Simulation summary

1. CuLa$_3$S$_7$Si(10$\bar{1}$0) slab (space group P6$_3$): r2SCAN meta-GGA surface ionization potential (IP) 5.57 eV
2. CdPtSn (space group F$\bar{4}$3m): GGA-PBEsol density of states N(E) averaged over approximately E$_F$ ± 0.2 eV 0.399 states/eV per atom, avg. Fermi velocity v$_F$ 10.53 10⁵ m/s, Hill shear modulus 25.79 GPa, E$_{VRH}$ 71.71 GPa, C11 140.1 GPa, C12 93.07 GPa
3. Tm(HCO$_2$)$_3$ (space group R3m): r2SCAN meta-GGA B/G ratio 2.41, compressional wave velocity 6.00 km s⁻¹, shear sound velocity 3.10 km s⁻¹, average acoustic velocity 3.47 km s⁻¹, Θ$_D$ 495 K, κ$_{ph}$,min 1.6 W m⁻¹ K⁻¹
4. Ir$_5$Sc$_6$Zn (space group Immm): r2SCAN meta-GGA scandium 3d density of states at the Fermi energy per eV per scandium atom 0.33, iridium 5d density of states at the Fermi energy per eV per iridium atom 0.18, zinc 3d density of states at the Fermi energy per eV per zinc atom 0.019
5. Fe$_2$Li$_2$NbSn$_2$Ta (space group P$\bar{4}$m2), (1,1) superlattice: MACE-MPA-0 (machine-learned potential) volume 14.1 Å³/atom
6. AuCsF$_4$ (space group Immm), holes: r2SCAN+SOC Seebeck coefficient α for a doping density of 1e+18/cm³ at 300 K 685 uV/K, Seebeck coefficient α for a doping density of 1e+19/cm³ at 300 K 487 uV/K, Seebeck coefficient α for a doping density of 1e+20/cm³ at 300 K 288 uV/K, Seebeck coefficient α for a doping density of 1e+21/cm³ at 300 K 93 uV/K
7. Co$_2$CrO$_{24}$P$_6$Ti$_3$ (space group R3): r2SCAN+U nearest-neighbour P–O distance 1.50 angstrom, nearest-neighbour Ti–O distance 1.86 angstrom, nearest-neighbour Cr–O distance 1.94 angstrom, nearest-neighbour Co–O distance 2.14 angstrom
8. MgNiO$_9$P$_2$Ti (space group Pnma): r2SCAN+U ρ 3.44 g cm⁻³, decomposition energy (negative if stable) 37 meV/atom
9. AgOF (space group P-1): r2SCAN meta-GGA single-crystal elastic constant C24 3.0 GPa, single-crystal elastic constant C25 3.1 GPa, single-crystal elastic constant C26 -1.6 GPa, single-crystal elastic constant C34 7.9 GPa, single-crystal elastic constant C35 4.6 GPa, single-crystal elastic constant C36 -0.3 GPa
10. Fe5GaAl4 (space group P4/mmm): PBEsol+DMFT long-time d-shell moment in the paramagnet (maximum over sites) 0.621 μB, largest equal-time local magnetic moment of any d shell 1.757 μB, quasiparticle mass enhancement factor m*/m$_b$ 1.749
11. C$_{18}$H$_{20}$Cd$_2$N$_{10}$O$_{12}$ (space group P$\bar{1}$): r2SCAN+rVV10 effective electron mass m*$_e$ (∥ [110]) 22 m_e
12. beta-MgMoO$_4$, tantalum dopant on a molybdenum site (Ta$_\text{Mo}$) (site 2 of 2), on 1 of 4 sublattice sites: HSE06 hybrid DFT computed largest gap near E$_F$ 3.535 eV, computed energy of the lowest unoccupied state relative to the highest occupied state 1.367 eV, total spin magnetic moment of the cell 1 μB, maximum atom-resolved spin moment 0.423 μB; vs measured: MgMoO4 (C2/m): optical gap = 4.97 eV (the energy at which the edge's Urbach tails converge, from 100 to 500 K, by optical absorption, on a single crystal)
13. wurtzite-derived Mg$_2$N$_3$Sb, native antimony interstitial (Sb$_\text{i}$), in equilibrium with the competing phases the host would decompose into: r2SCAN with HSE06 band edges (remark: further charges may be stable) ΔH$_f$ (E$_F$ = E$_{VBM}$ + E$_g$/2) 4.81 eV
14. BaSc$_2$Te$_4$ (space group Cccm): PET-OMAD-S (machine-learned potential) (remark: without LO-TO splitting) highest optical phonon frequency at Γ 284 1/cm
15. Cl2SiTb2 (space group P-3m1), Mg on the Tb site, in the growth that favours it most: r2SCAN+rVV10 with HSE06 band edges E$_{form}$ at the VBM (q = 0) 2.26 eV, E$_{form}$ at the VBM (q = -1) 2.29 eV
16. CuO$_6$SnTe (space group C2/c): r2SCAN+U antiferromagnetic ordering temperature 8.6 K, mean-field estimate of the ordering temperature 16 K, Curie-Weiss temperature θ$_{CW}$ -13 K, bandwidth of the spin-wave dispersion 9.3 meV, maximum magnon velocity v$_{max}$ 7.5 km s⁻¹, slowest spin-wave velocity v$_{sw}$ 1.2 km s⁻¹